DFT results

Rb2PdI6 (Fm-3m) by r2SCAN+rVV10 -> volume-normalized absorption cross section of a small nanosphere in water (400–700 nm) 16 μm²/μm³, volume-normalized absorption cross section of a small nanosphere in water (700–1350 nm) 9.3 μm²/μm³
rhombohedral V3N2 (R-3c, #167) by PBEsol with the coupling to phonons -> electronic specific heat coefficient γ 14.58 mJ/(mol K²)
orthorhombic CaRh5P2 (Immm, #71) by r2SCAN meta-GGA -> imaginary part of the interband dielectric function at 0.5 eV 56, imaginary part of the interband dielectric function at 0.75 eV 45, imaginary part of the interband dielectric function at 1 eV 44, imaginary part of the interband dielectric function at 1.25 eV 37, imaginary part of the interband dielectric function at 1.5 eV 30, imaginary part of the interband dielectric function at 2 eV 20
monoclinic IrGe13Si17P (Pm, #6) by r2SCAN meta-GGA -> shortest Si–P bond length 2.28 angstrom, shortest Ir–Si bond length 2.29 angstrom, shortest Si–Si bond length 2.34 angstrom, shortest Ge–Si bond length 2.39 angstrom
cubic TiV2O7 (Pa-3, #205) by r2SCAN+U -> ΔE_f -2.61 eV per atom
monoclinic calcium superoxide (P2/m, #10) by r2SCAN+rVV10 -> magnetic moment 0.00 μB per atom
rhombohedral MgB9N (R-3m, #166), substitutional phosphorus on the nitrogen site (PN), in the growth limit that most favours this defect by r2SCAN with HSE06 band edges -> defect formation energy at mid-gap 1.85 eV
trigonal Ba3PuZr2O9 (P-3m1, #164) by r2SCAN+U -> ΔE_f -3.57 eV per atom
rhombohedral Mg2Ni3P (R-3m, #166) by r2SCAN meta-GGA -> bulk resistivity times mean free path along the axis where the product is largest 16.7 ×10⁻¹⁶ Ω m²
tetragonal Ca2MgAu2 (P4/mbm, #127) by r2SCAN meta-GGA -> intraband plasma frequency 4.90 eV, rms electron group velocity at E_F 6.68 ×10⁵ m/s, ρ_0 × λ 15.0 ×10⁻¹⁶ Ω m², lowest Drude plasma frequency 4.65 eV, Drude plasma energy (maximum over directions) 5.02 eV, product of resistivity and electron mean free path along the most favourable axis 14.5 ×10⁻¹⁶ Ω m²
NdPd2Ge (Pnma) by r2SCAN meta-GGA -> mean Bader charge on neodymium atoms 1.60 e, mean Bader charge on palladium atoms -0.71 e, mean Bader charge on germanium atoms -0.18 e
LiPN2 (P41212) by HSE06 hybrid DFT -> calculated E_g^dir 5.92 eV
hexagonal Sr6CrN5 (P6_3/mcm, #193) by r2SCAN meta-GGA -> m_e* 1.00 m_e
InGa3PAs3 (Pmm2) by r2SCAN meta-GGA -> cell length a 4.046 angstrom, unit cell dimension b 8.080 angstrom, lattice constant c 5.738 angstrom
hexagonal MnCoGe (P6_3/mmc, #194), uniaxial strain ∥ [11-20]: -1.5% by HSE06 hybrid DFT -> DOS within ~0.2 eV of E_F 0.284 states/eV per atom, spin polarization ratio near the Fermi energy -17.22 %, largest single-site spin moment (m_max) 3.954 Bohr magnetons; vs measured: MnCoGe (hexagonal Ni2In-type, P63/mmc): ordered moment = 2.4 μB (for Mn, NMR)
tetragonal CaZn2Si2 (I4/mmm, #139), at the lattice parameters of CaAu2Si2 by OFR2 -> DOS within ~0.2 eV of E_F 0.161 states/eV per atom
rhombohedral Ba2Pt6GaB (R-3m, #166) by r2SCAN meta-GGA -> DOS at E_F with SOC 0.41 per eV per atom
monoclinic Sr2NiPaO6 (C2/m, #12) by r2SCAN+U -> T_CW 6.7 K
VSeTe (P-3m1) by HSE06+D3(BJ) -> magnetic moment 0.35 μB per atom
BiInSn2Te5 (Cmc21) by r2SCAN+rVV10 -> m_e* 0.35 m_e
orthorhombic Y2Ir2Ag (Immm, #71) by r2SCAN meta-GGA -> CIE L* 75, a* (CIELAB colour) 1, CIE 1976 b* coordinate 4, chroma C* 4
Cs2SrCeO4 (P2/m) by r2SCAN meta-GGA -> electron effective mass m_e* along the b direction 14 m_e
cubic YRhBi (F-43m, #216) by r2SCAN meta-GGA -> volume-normalized absorption cross section of a small nanosphere in water (400–700 nm) 12 μm²/μm³, volume-normalized absorption cross section of a small nanosphere in water (700–1350 nm) 12 μm²/μm³
hexagonal Zr5PdSn3 (P6_3/mcm, #193) by r2SCAN meta-GGA -> shear modulus of elasticity 60 GPa, Young modulus 154 GPa
rhombohedral Sc3C2 (R-3m, #166) by r2SCAN+rVV10 (remark: elastically unstable) -> D_calc 3.17 g/cc
monoclinic KCr2O4 (P2/m, #10) by HSE06 hybrid DFT -> calculated VBM–CBM gap 0.50 eV
orthorhombic Nb2WSi6 (C222, #21) by r2SCAN meta-GGA -> niobium electric field gradient (V_zz) -3.82 ×10²¹ V/m², electric field gradient asymmetry η at the niobium nucleus 0.11, Nb NQCC (absolute value) 29.5 MHz, highest zero-field quadrupole resonance frequency of the Nb nuclei 4.92 MHz, tungsten electric field gradient (V_zz) 7.26 ×10²¹ V/m², electric field gradient asymmetry η at the tungsten nucleus 0.70
PtGa (P213) by HSE06 + spin-orbit coupling -> 300 K thermoelectric power (TEP) without doping 19 μV/K, 600 K thermoelectric power (TEP) without doping 31 μV/K, 900 K thermoelectric power (TEP) without doping 38 μV/K
monoclinic CdZn2Te3 (Cc, #9), substitutional vanadium on the zinc site, 4a position with (x, y, z) = (0.0, 0.25, 0.5) by r2SCAN+rVV10 with HSE06 band edges -> zero-phonon transition energy for electron capture by the q = +1 defect 1.19 eV, Franck–Condon relaxation energy on electron trapping by the +1 charge state 0.23 eV, mean phonon energy E_ph for capture of an electron by the +1 charge state 16 meV, HR factor S, lower limit (e⁻ capture, charge state +1) 14.6, classical CC-diagram barrier to nonradiative electron trapping by a defect of charge +1 1.02 eV, peak emission energy E_em for electron capture at charge +1 (if radiative) 0.96 eV
cubic mercuric fluoride (Fm-3m, #225) by WC -> calculated VBM–CBM gap 0.80 eV
triclinic C10H12CuN4O6S2 (P-1, #2) by r2SCAN+rVV10 -> average Bader volume of Cu 10.7 Å^3, average Bader volume of C 7.9 Å^3, average Bader volume of O 16.2 Å^3, average Bader volume of N 14.3 Å^3, average Bader volume of H 4.2 Å^3, average Bader volume of S 23.7 Å^3
monoclinic sodium oxalate (P2_1/c, #14), p-type conduction by r2SCAN + spin-orbit coupling (remark: The holes are so heavy that they may hop rather than move in bands, which the calculation assumes) -> maximum S²σ/τ at 300 K 24 ×10¹⁰ W/(m K² s), maximum S²σ/τ at 600 K 20 ×10¹⁰ W/(m K² s)